Simulation summary

cubic CaCeReH6 (F-43m) was studied in r2SCAN meta-GGA, where its mean Bader atomic volume of calcium equals 13.1 Å3, its mean Bader atomic volume of cerium equals 19.9 Å3, its mean Bader atomic volume of rhenium equals 18.3 Å3 and its mean Bader atomic volume of hydrogen equals 8.0 Å3.
Within r2SCAN meta-GGA, orthorhombic Al2AmCmO6 (Imm2) is found to have an effective electron mass in the b direction of 2.1 m0, an electron effective mass along [001] of 5.3 m0 and a m_e* along a of 5.7 m0.
monoclinic Hf2TaNbC4 (P2/m) was studied in r2SCAN meta-GGA, where its reflectance at 450 nm equals 34 %, its reflectance at 550 nm equals 26 %, its reflectance at 633 nm equals 29 % and its reflectance at 650 nm equals 31 %.
cubic ScRu3C (Pm-3m) was studied in r2SCAN meta-GGA, where its reflectance at 450 nm equals 57 %, its reflectance at 550 nm equals 50 %, its reflectance at 633 nm equals 45 % and its reflectance at 650 nm equals 45 %.
C5H5NO3 (Pnma) (at 2 GPa) was studied in mBJ, where its calculated energy gap equals 4.44 eV.
Within r2SCAN meta-GGA, AgGa8Al6 (P-3) is found to have an optical absorption per unit volume of a small spherical particle in water between 400 and 700 nm of 5.6 μm²/μm³ and an optical absorption per unit volume of a small spherical particle in water between 700 and 1350 nm of 1.5 μm²/μm³.
CaMg3Sn2 (C2/m) was studied in r2SCAN meta-GGA, where its cell volume per atom equals 26.1 Å3/atom.
Within r2SCAN meta-GGA, tetragonal La2PdAu4Ga3 (P-4m2) is found to have a real part of the relative permittivity at 633 nm of -5.3 and an Im(ε) at 633 nm of 13.
Within r2SCAN meta-GGA, tetragonal TaNb8 (I4/mmm) is found to have an optical absorption per unit volume of a small spherical particle in water between 400 and 700 nm of 13 μm²/μm³ and an optical absorption per unit volume of a small spherical particle in water between 700 and 1350 nm of 4.6 μm²/μm³.
orthorhombic Hf2N2S (Immm) was studied in r2SCAN meta-GGA, where its elastic constant C44 equals 27.5 GPa, its elastic constant C55 equals 70.9 GPa and its elastic constant C66 equals 130 GPa.
trigonal Rb3Na2RhF9 (P-3m1) was studied in r²SCAN shifted to the HSE06 gap, where its zero-frequency electronic refractive index equals 1.56, its electronic contribution to the dielectric constant equals 2.44, its index of refraction at 589 nm equals 1.60, its double refraction at long wavelengths equals 0.090, its birefringence value (Δn) at λ = 589 nm equals 0.182 and its direct-transition absorption onset at α = 1 × 10⁴ cm⁻¹ equals 1.67 eV.
monoclinic C6H10ClNO (C2/c) was studied in r²SCAN+rVV10, where its hull distance equals 181 meV atom⁻¹, its cohesive energy equals 4.41 eV atom⁻¹ and its calculated density equals 1.43 g/cm3.
When unstrained Na2H16SO12 (P-1) is measured, the volume is 8.45 Å³/atom (293 K, diffraction). Within HSE06+D3, triclinic Na2H16SO12 (P-1) (+2.25% equibiaxial strain in (001)) is found to have a cell volume per atom of 8.6 Å3/atom.
tetragonal CaIr4Ge6 (I-42m) was studied in r2SCAN meta-GGA, where its (ρλ)_max (worst transport axis) equals 179 ×10⁻¹⁶ Ω m².
Within r2SCAN meta-GGA, monoclinic molybdic anhydride (MoO3) (Pc) is found to have a powder d_eff of 35.7 pm/V, a max. d_SHG (all polarizations parallel) of 48.0 pm/V and a Miller's delta of 0.461 pm/V.
Be vacancy in zinc-blende BeSe (F-43m) was studied in HSE06 hybrid DFT, where its (-/2-) double acceptor level above the valence band equals 1.40 eV and its (-/2-) double acceptor level below the conduction band equals 2.09 eV.
Within r²SCAN+rVV10, CuClF (Pmmn) is found to have a m_dh* of 13 m0, a valence band effective density of states N_v at 300 K of 1.2e+21 per cm³ and a spacing between the uppermost valence band and the next one of like spin of 0.00 eV.
An O dopant on a F site (O_{F}) in rhombohedral lithium antimony hexafluoride (LiSbF6) (R-3) (optimal growth conditions for forming the defect) was studied in r²SCAN with HSE06 band edges, where its defect formation energy ΔH_D,q (q = +1, E_F = E_V) equals 0.01 eV, its defect formation energy ΔH_D,q (q = 0, E_F = E_V) equals 1.99 eV and its defect formation energy ΔH_D,q (q = -1, E_F = E_V) equals 7.09 eV.
monoclinic K3IrCl7 (Cm) was studied in HSE06 hybrid DFT, where its calculated energy gap equals 1.29 eV.
Within r²SCAN+U, monoclinic VSbO2 (C2/m) is found to have a ΔH_f of -1.71 eV atom⁻¹.
Within r²SCAN+U, hexagonal Zn2Mo3O8 (P63mc) is found to have a relative weight of four-phonon processes in the scattering of heat-conducting phonons at 300 K (r2SCAN+U Boltzmann transport) of 4.8 %.
Within r²SCAN shifted to the HSE06 gap, CuInAl4Se8 (C2) is found to have a zero-frequency electronic refractive index of 2.42, an electronic contribution to the dielectric constant of 5.86, an index of refraction at 589 nm of 2.58, a double refraction at long wavelengths of 0.018, a birefringence value (Δn) at λ = 589 nm of 0.021 and a direct-transition absorption onset at α = 1 × 10⁴ cm⁻¹ of 2.29 eV.
orthorhombic BaRhBiSb (Cmcm) was studied in r²SCAN+rVV10, where its bismuth electric field gradient (V_zz) equals -33.0 ×10²¹ V/m², its quadrupole asymmetry parameter for bismuth equals 0.28, its size of the Bi NMR quadrupolar coupling C_Q equals 337 MHz, its highest-frequency Bi NQR line equals 55.8 MHz, its antimony electric field gradient (V_zz) equals 31.1 ×10²¹ V/m² and its quadrupole asymmetry parameter for antimony equals 0.58.
Within r²SCAN+rVV10 with HSE06 band edges, Li on Sr's site in Sr2TbAlSe5 (Cmc21) (site 4a at 0 0.12 0, in the growth that favours it most) is found to have a ΔH_f (E_F = E_VBM + E_g/2) of 0.57 eV.